DFT results

At the TPSS level, Mg2YNbO6 in Cc (remark: doubtful: it includes the strain energy of another functional's geometry) shows a formation energy per atom of -2.91 eV/atom.
According to r2SCAN+rVV10, orthorhombic Mg3PN in Pnma, #62 has a V/N of 14.3 Å³/atom.
At the r2SCAN+rVV10 level, triclinic Na2Hg3S4 in P-1, #2 shows a calculated bandgap of 2.20 eV.
At the r²SCAN level, a (11-20) slab of trigonal MoSiC2 in P3m1, #156 (9.3 Å thick film) shows a mean nearest-neighbour (NN) spacing of 1.892 Å, a film thickness measured between the outermost atomic centers of 8.043 Å and a shortest interatomic distance of 1.798 Å.
At the GGA-PBEsol level, TiSiC2 in P-4m2 shows a m_e* of 0.50 m_0.
According to MACE-MPA-0 (machine-learned potential), cubic mercuric fluoride (under uniaxial strain of -2.4% in the [111] direction) has a V/N of 15.2 Å³/atom. When unstrained HgF2 (Fm-3m) is measured, the volume is 14.17 Å³/atom (diffraction).
At the r2SCAN+rVV10 level, tetragonal NaBr2Cl in P4/mmm, #123 shows a formation energy per atom of -0.96 eV/atom.
At the r²SCAN level, tetragonal LuIr2P2 in I4/mmm, #139 shows a formation energy per atom of -0.88 eV/atom.
At the PET-OMAD, anharmonic (SCPH), on a structure that the potential relaxed and DFT didn't level, hexagonal ordered Ge0.5Si0.5 in P63mc, #186 (temperature: 300) shows a minimum static SCPH frequency in the supercell at room temperature with a machine-learning interatomic potential of 38 cm⁻¹, a static frequency of the softest cell-doubling mode at room temperature (SCPH, machine-learned potential) of 38 cm⁻¹, a lattice anharmonicity σ for thermal plus zero-point displacements at room temperature by SCPH with a machine-learning force field of 0.17, a F_vib(300 K, SCPH, MLIP) of 6.6 meV/atom, a lowest temperature of dynamical stability from SCPH with an MLIP of 0.0 K and an anharmonicity measure σ^A at room temperature without zero-point motion (SCPH, machine-learned potential) of 0.16.
According to r²SCAN, YInSn2 in P4/mmm has a V/N of 25.5 Å³/atom.
According to r²SCAN, KMgCl3 in P4/mbm has a ρ_calc of 2.33 g/cm3, a ΔE vs. competing phases of 13 meV/atom and an atomization energy per atom of 3.50 eV/atom. Measurements on KMgCl3 (phase not stated) find a density of 2.2 g/cm³.
At the GGA-PBEsol level, zinc selenide shows a ρ_calc of 5.348 g/cm3, a mean nearest-neighbour (NN) spacing of 2.442 Å, an a of 5.639 Å and an average Zn-site bond length (4 nearest neighbors) of 2.442 Å. In experiments on it, the density is 5.26 g/cm³ (300 K) and a = 5.667 Å (cubic).
At the a calculation of effective masses (r2SCAN on HSE06+D3's structure, without spin-orbit coupling) level, trigonal Cd2SeBr2 in P-3m1, #164 shows an avg. m_h* of 1.15 m_0, an electron density-of-states effective mass of 1.19 m_0, a lightest principal electron mass of 0.24 m_0, an effective electron mass m_n* in the direction of largest mass of 14.07 m_0, a CB to CB+1 separation ΔE at the CBM k-point of 1.80 eV and a density of states effective mass of holes m_dh of 3.75 m_0.
At the GGA-PBEsol level, tetragonal ThIr3P in I4mm, #107 shows a ρ_calc of 16.41 g/cm3 and a DOS(E_F) of 0.65 per eV per atom.
At the r²SCAN level, monoclinic SrHf3S6 in C2/m, #12 shows an imaginary part of the interband dielectric function averaged over 800–2500 nm of 0.1, an average 700–1350 nm optical absorption per particle volume for a small spherical nanoparticle in water of 21.7 μm² per μm³ and an average 400–700 nm optical absorption per particle volume for a small spherical nanoparticle in water of 3.0 μm² per μm³.
At the r2SCAN+rVV10 level, rhombohedral thallium(III) iodate in R-3, #148 shows a calculated bandgap of 2.67 eV.
At the r²SCAN level, orthorhombic LuB2C2 in Pbam, #55 shows a net spin moment of 0.00 Bohr magnetons per atom.
At the HSE level, hexagonal cesium lead fluoride in P63/mmc, #194 shows a calculated min. direct gap of 4.85 eV, a ρ_calc of 5.05 g/cm3 and a ΔE vs. competing phases of 156 meV/atom. As measured, CsPbF3 (Pm-3m) has a density of 6 g/cm³.
According to HSE06+D3, orthorhombic NaZnAs in Pnma, #62 has a V/N of 18.2 Å³/atom.
According to r²SCAN, tetragonal SrCaRh4Ge4 in P4/mmm, #123 (spin polarization neglected) has an elastic shear modulus of 61 GPa and an elastic modulus of 152 GPa.
According to PET-OMAD-S (machine-learned potential), MgCd2S3 in P3m1 has a Voigt–Reuss–Hill shear modulus of 16.78 GPa, a VRH-averaged elastic modulus E of 45.93 GPa, an elastic stiffness c11 of 86.15 GPa, an elastic stiffness c12 of 47.17 GPa, an elastic stiffness c13 of 41.75 GPa and an elastic stiffness c33 of 91.61 GPa.
According to r²SCAN, tetragonal sodium gallium hydride in I41/a, #88 has a ρ_calc of 2.29 g/cm3, a ΔE vs. competing phases of 9 meV/atom and an atomization energy per atom of 2.37 eV/atom.
At the GGA-PBE level, monoclinic Na2BeB2O5 in C2/c, #15 shows a ρ_calc of 2.38 g/cm3, a ΔE vs. competing phases of -17 meV/atom and an atomization energy per atom of 5.77 eV/atom.
At the r2SCAN+D4 level, orthorhombic NbSF3 in Imm2, #44 shows a ρ_calc of 2.97 g/cm3 and a ΔE vs. competing phases of 150 meV/atom.